First-principles data

DFT-r2SCAN predicts that Nb3GaC2 [P63/mmc] has an average volume per atom of 13.3 A^3/atom.

r²SCAN+rVV10 gives RaBa11Te4O24 [I41/a] an average volume per atom of 16.4 A^3/atom.

vdW-DF-C09 predicts that PtSCl2 [P-1] ((100)-plane biaxial strain: +2.4%) has an average volume per atom of 21.5 A^3/atom.

PBEsol+D3(BJ) predicts that Cs3BAs2 [C2/c] has an average volume per atom of 35.2 A^3/atom.

r²SCAN+rVV10 gives C11H11Br2N2Sb [P21/m] an average volume per atom of 11.9 A^3/atom.

DFT-HSE06 predicts that La3AlS6 [Cmc21] has an average volume per atom of 26.1 A^3/atom.

DFT-HSE06 predicts that Ba2ZnAsBi [P21/m] has an average volume per atom of 36.5 A^3/atom.

DFT-PBEsol predicts that Rb3CoH6 [Fm-3m] has an average volume per atom of 14.9 A^3/atom.

DFT-r2SCAN gives PtSi3 [P-3m1] an average volume per atom of 17.6 A^3/atom.

DFT-r2SCAN gives Ba2SiSb2As2 [Fdd2] an average volume per atom of 32.6 A^3/atom.

DFT-HSE06 gives rhombohedral GeTe (uniaxially strained by +0.5% along [1-100]) an average volume per atom of 27.6 A^3/atom. Experiment gives unstrained GeTe (Fm-3m) a volume of 27.16 Å³/atom (diffraction).

HSE06+D3 predicts that CNH6F [R3m] has an average volume per atom of 8.2 A^3/atom.